Computed values

We ran PET-OMAD-S (machine-learned potential) on Co2RuTa [P4/mmm] and found that its volume is 12.5 Å³ per atom.

We ran DFT (r2SCAN) on C2Nb [P6/mmm] and found that its volume is 9.3 Å³ per atom.

When Pt2Ti [I4/mmm] is calculated with DFT (r2SCAN), the volume is 15.6 Å³ per atom.

We ran DFT-PBE on GeIrNb [Pnma] and found that its volume is 15.8 Å³ per atom. Experimentally, it has a volume of 15.52 Å³/atom (diffraction).

When B2 CoGa [Pm-3m] is calculated with DFT (LDA), the volume is 11.2 Å³ per atom. In experiments on it, the volume is 11.98 Å³/atom (diffraction).

We ran r2SCAN+rVV10 on CoGe3Se8 [P-3m1] and found that its volume is 20.9 Å³ per atom.

When AuPoRb [P63/mmc] is calculated with DFT (LDA), the volume is 33.4 Å³ per atom.

When KNaO4S [Ama2] is calculated with hybrid DFT (HSE06), the volume is 15.8 Å³ per atom. Experiment gives KNaO4S (P3m1) a volume of 13.96 Å³/atom (diffraction).

We ran PET-MAD-S 1.6 (machine-learned potential) on O3-NaO2Rh [R-3m] and found that its volume is 10.6 Å³ per atom. In the lab, it shows a volume of 10.75 Å³/atom (diffraction).

When CaCs2F6Ge [Fm-3m] is calculated with hybrid DFT (HSE06), the volume is 18.7 Å³ per atom.

When rocksalt CTi is calculated with MS2, the volume is 10.1 Å³ per atom. In the lab, CTi (Fm-3m) shows a volume of 10.13 Å³/atom (diffraction).

We ran rSCAN on 2H-GeSi (+3.6% biaxial strain in the (0001) plane) and found that its volume is 22.8 Å³ per atom.

We ran DFT (r2SCAN) on HO2SrV [P4/mmm] and found that its volume is 11.3 Å³ per atom.

When O8TeV2Zn [P-4] is calculated with DFT (r2SCAN), the volume is 16.8 Å³ per atom.

We ran RPBE on fcc Cu (+2.25% biaxial strain in the (001) plane) and found that its volume is 12.5 Å³ per atom. As measured, unstrained Cu (Fm-3m) has a volume of 11.49 Å³/atom (180 K, diffraction).

When AgGaTe2 [I-42d] is calculated with DFT (LDA), the volume is 28.7 Å³ per atom. In the lab, it shows a volume of 29.51 Å³/atom (diffraction).

We ran DFT (r2SCAN) on Sc4FeOsTl2 [P4/mmm] and found that its volume is 19.7 Å³ per atom.

When Cl6Cs2Ge [Fm-3m] is calculated with PET-OMAD-S (machine-learned potential), the volume is 29.6 Å³ per atom. As measured, it has a volume of 29.56 Å³/atom (diffraction).

We ran DFT (r2SCAN) on As2Sr2Zn [Ibam] and found that its volume is 26.9 Å³ per atom.

We ran DFT (r2SCAN) on YMn2H4 [I41/a] and found that its volume is 9.8 Å³ per atom.

When NaPSn [P63mc] is calculated with hybrid DFT (HSE06), the volume is 25.6 Å³ per atom.

We ran DFT-PBE on FeNi3PdPt3 [P-4m2] and found that its volume is 13.5 Å³ per atom.

We ran DFT (r2SCAN) on Fe2K3S4 [P21/m] and found that its volume is 25.6 Å³ per atom.

When rocksalt NSc (-2.4% biaxial strain in the (001) plane) is calculated with DFT-PBEsol, the volume is 10.7 Å³ per atom. When unstrained NSc (Fm-3m) is measured, the volume is 10.94 Å³/atom (diffraction).